In the lab, unstrained Cu3SbS4 (I-42m) shows a volume of 19.49 Å³/atom (diffraction). Within DFT-r2SCAN, famatinite Cu$_{3}$SbS$_{4}$ (I-42m, #121) (biaxial ε$_{∥}$ = +1.6%, (100) plane) is found to have a V/N of 19.6 Å3/atom.
TaO$_{3}$H (P1, #1) was studied in DFT-r2SCAN, where its number of electrons in occupied 5d states per Ta atom equals 2.3, its Ta 5d-band center vs. VBM (occupied states) equals -3.86 eV, its number of electrons in occupied 2p states per O atom equals 4.9, its O 2p-band center vs. VBM (occupied states) equals -2.83 eV, its number of electrons in occupied 1s states per H atom equals 0.3 and its H 1s-band center vs. VBM (occupied states) equals -6.40 eV.
Tl2WBr6 (Fm-3m) (-3% biaxial strain in the (111) plane) was studied in DFT-HSE06 (remark: doubtful: the cells may be in different spin or electronic states, so their differences needn't come from the stated change), where its calculated electronic band gap equals 0.00 eV.
W$_{2}$ZrSi$_{2}$ (P4/mbm, #127) was studied in PET-OMAD-S (machine-learned potential), where its ΔE$_{f}$ equals -0.34 eV per atom.
IrV$_{8}$Ta$_{3}$ (R3m, #160) was studied in DFT-r2SCAN, where its resistivity × MFP, worst axis equals 16.9 ×10⁻¹⁶ Ω m².
Within MACE-MPA-0 (machine-learned potential), Ge$_{7}$Sb (R3m, #160) (remark: doubtful: the cell and its end members may not have kept one structure) is found to have an alloy formation energy referenced to the R-3m phases of antimony and germanium of 28.66 meV/atom.
Al$_{3}$RhSc$_{2}$ (R-3m, #166) was studied in DFT-r2SCAN, where its Sc 3d projected DOS at the Fermi level (states/eV per Sc atom) equals 0.95, its Rh 4d projected DOS at the Fermi level (states/eV per Rh atom) equals 0.45 and its Al 3p projected DOS at the Fermi level (states/eV per Al atom) equals 0.25.
ordered PtSe$_{0.5}$S$_{1.5}$ (P-3m1, #164) was studied in optB88-vdW (remark: doubtful: it includes the strain energy of another functional's geometry), where its ΔE$_{f}$ equals -0.46 eV per atom.
Within DFT-r2SCAN, BaSrSn6 (P-6m2) is found to have an ε$_{2}$ at 3 eV excluding the intraband (Drude) term of 17 and an ε$_{2}$ at 5 eV excluding the intraband (Drude) term of 5.6.
VTi$_{2}$Te$_{4}$ (P-1, #2) (biaxial ε$_{∥}$ = +1.6%, (001) plane) was studied in DFT-PBEsol, where its longest Ti–X distance (X = first-shell neighbor) equals 2.924 Å and its relative change in the (001) interplanar spacing equals -1.510 %.
In the lab, CaCr2O4 (Pnma) shows a density of 4.87 g/cm³ (β). Within DFT-r2SCAN, CaCr$_{2}$O$_{4}$ (calcium chromite) (Pnma, #62) is found to have a D$_{calc}$ of 4.84 g/cm3, an energy relative to competing phases of -67 meV/atom and an atomisation energy per atom of 5.64 eV per atom.
Within DFT-PBEsol, the PtCa$_{5}$Si$_{2}$(3 2 1) surface (I4/mcm, #140) is found to have a surface energy of 0.77 J/m².
Within r2SCAN+rVV10, amorphous Al52Ti40Sc8 oxide (remark: a learned potential made the glass) is found to have a material density of 3.615 g/cm3, a Young's modulus of 148.141 GPa, a mean coordination of the cations of 5.201, a mean bond distance of 1.900 Å and a per-atom formation energy of -3.300 eV per atom.
Al$_{4}$Pt$_{4}$Ba$_{3}$ (Cmcm, #63) was studied in DFT-r2SCAN, where its ΔE$_{f}$ equals -0.95 eV per atom.
Ir$_{3}$Mn (I4/mmm, #139) was studied in DFT-r2SCAN, where its Fermi-level density of states equals 0.87 per eV per atom.
Within DFT-r2SCAN, the Os$_{2}$La$_{3}$O$_{10}$(0 0 1) surface (C2/m, #12) (O termination above La, from the bulk band edges) is found to have a surface electron affinity χ of 3.46 eV.
Within r2SCAN+rVV10, LaNaFr$_{2}$Br$_{6}$ (Fm-3m, #225) is found to have a closest Na–Br contact distance of 2.85 Å, a closest La–Br contact distance of 2.90 Å and a closest Fr–Br contact distance of 4.07 Å.
Within DFT-r2SCAN, Ga$_{2}$NbTi$_{3}$C$_{2}$ (P3m1, #156) is found to have a reflectance at 450 nm of 50 %, a reflectance at 550 nm of 48 %, a reflectance at 633 nm of 49 % and a reflectance at 650 nm of 49 %.
Y5RhAu4 (P4/mmm) was studied in DFT-HSE06, where its density of states within about 0.2 eV of the Fermi energy equals 0.501 states/eV per atom.
Within DFT-PBEsol, Sn$_{2}$Ni (Pnma, #62) is found to have a ΔE$_{f}$ of -0.20 eV per atom.
Within DFT-r2SCAN, CaZnSnO4 (Imma) is found to have a main component V$_{zz}$ of the EFG tensor at Ca of -0.39 ×10²¹ V/m², a (V$_{xx}$ − V$_{yy}$)/V$_{zz}$ at the Ca site of 0.26, a magnitude of C$_{Q}$(Ca) of 0.383 MHz, a highest Ca NQR frequency of 0.081 MHz, a main component V$_{zz}$ of the EFG tensor at Zn of 5.57 ×10²¹ V/m² and a (V$_{xx}$ − V$_{yy}$)/V$_{zz}$ at the Zn site of 0.53.
Within r2SCAN+rVV10, C$_{6}$H$_{22}$N$_{2}$O$_{6}$P$_{2}$ (P2$_{1}$/c, #14) is found to have an E above hull of 69 meV/atom, an atomisation energy per atom of 4.14 eV per atom and a D$_{calc}$ of 1.53 g/cm3.
HOF (P2$_{1}$2$_{1}$2$_{1}$, #19) (P = 2 GPa) was studied in DD-RSH-CAM, where its calculated electronic band gap equals 11.71 eV.
Within DFT-r2SCAN, Co$_{9}$Ta$_{2}$Hf (R-3m, #166) is found to have a magnitude of C$_{Q}$(Ta) of 1108 MHz and a highest Ta NQR frequency of 238 MHz.